First-principles data

## gamma-Ge3N4 (Fd-3m)
r2SCAN+D3 results
a-axis lattice constant: 8.191 Å
experimental value: a = 8.213 Å (powder, X-ray diffraction)

## pyrite iron(II) disulfide (Pa-3)
HSE06+D3 results
a-axis lattice constant: 5.349 Å
experimental value: a = 5.4 Å (pyrite, natural mineral, XRD Rietveld)